According to r2SCAN with HSE06 band edges, the Zr_i defect in Ruddlesden–Popper Ba3Zr2O7 (remark: further charges may be stable) has a zero-phonon line for hole capture in charge state +3 of 4.02 eV, a lattice relaxation energy for hole capture by the +3 charge state of 1.06 eV, an average phonon energy ⟨ħω⟩ for hole trapping at a defect of charge +3 of 64 meV, a lower limit of the Huang-Rhys parameter for hole capture at q = +3 of 16.6, a crossing-point barrier for nonradiative multiphonon hole capture by the center in charge state +3 of 2.06 eV and an emission peak energy for radiative hole capture in charge state +3 of 2.96 eV.
According to HSE06, Zn vacancy in CdZn7Se8 (F-43m) (site 4b at 0.5 0.5 0.5) (remark: further charges may be stable) has an E(-/2+) - E_VBM of 0.52 eV, an E_CBM - E(-/2+) of 1.69 eV, an E(2-/-) - E_VBM of 0.63 eV and an E_CBM - E(2-/-) of 1.58 eV.
According to vdW-DF-cx, c-BN (remark: doubtful: it includes the strain energy of another functional's geometry) has a formation energy from the elements of -1.4 eV per atom. Experimentally, it has a formation enthalpy of -266.9 kJ/mol (powder, 298.15 K, fluorine bomb calorimetry).
At the r2SCAN level, Mg3HfPt4 (Pmma, #51) shows a calculated energy band gap of 0.0 eV.
According to r2SCAN+U, PbMgNiF6 (P-31c, #163) has a maximum spin moment within an atomic sphere of 1.75 Bohr magnetons.
At the r2SCAN with HSE06 band edges level, the V_B defect in Sr7Hf(BO3)6 (R-3, #148) (remark: further charges may be stable) shows a zero-phonon line for hole capture in charge state -3 of 3.08 eV, a lattice relaxation energy for hole capture by the -3 charge state of 1.19 eV, an average phonon energy ⟨ħω⟩ for hole trapping at a defect of charge -3 of 36 meV, a lower limit of the Huang-Rhys parameter for hole capture at q = -3 of 32.9, a crossing-point barrier for nonradiative multiphonon hole capture by the center in charge state -3 of 0.75 eV and an emission peak energy for radiative hole capture in charge state -3 of 1.89 eV.
According to r2SCAN+DMFT at 600 K, In3VO6 (R3, #146) (double counting: following, bands: r2scan, kelvin: 600) has a DMFT magnetic-ion character of the band-edge states (lesser of the two edge values, 0 if there is no gap or a broad band defines it) of 77 %.
According to r2SCAN, NaEuP2O7 (P21/c, #14) has a formation energy from the elements of -2.7 eV per atom.
At the r2SCAN+rVV10 shifted to the HSE06 gap level, Cu3(SeO3)2Br2 (C2/m) shows a real part of the refractive index at 589 nm with the electric field 49° off the a axis of 1.89, a n (λ = 589 nm, E at 30° to c) of 2.38 and an index of refraction for b-polarized light (589 nm) of 2.45.
At the r2SCAN+rVV10 with HSE06 band edges level, InGaSb2(100) [zincblende (110)] grown on cubic Pr2O3(110) (remark: 4f levels left out) shows a valence band discontinuity ΔEv (positive if higher in InGaSb2) of 2.67 eV and a conduction band discontinuity ΔEc (positive if higher in InGaSb2) of -2.26 eV.
At the r2SCAN+rVV10 level, C8H12CuN4O6V2 (P21/c) shows an absolute value of the nuclear quadrupole coupling constant of vanadium of 3.99 MHz and a highest-frequency V NQR line of 0.851 MHz.
At the MACE-MPA-0 (machine-learned potential) level, MgLu3O (Pm-3m, #221) shows a lowest optical-branch frequency at the BZ center (negative for an imaginary mode) of 80.85 cm^-1.
At the r2SCAN level, Mg3Zn5Ga6 (Pmmn) shows a DOS at the Fermi level of 0.28 per eV per atom.
At the r2SCAN level, amorphous SiO2/largely crystalline HfO2 with a layer of Dy-Ge oxide containing 50% Dy and 50% Ge (remark: a learned potential made the glass) shows a Vth shift of -0.188 V, a thickness increase of 2.625 angstrom and a formation energy E_f per cation (crystalline oxide reference) of 0.099 eV.
At the PET-OMAD-S (machine-learned potential) level, the (110) surface of RuRhZnSn (F-43m) (8.7 Å film) shows a surface formation energy of 1.6 J/m2.
At the r2SCAN level, HfZr8 (P6/mmm, #191) shows a K0 of 100 GPa.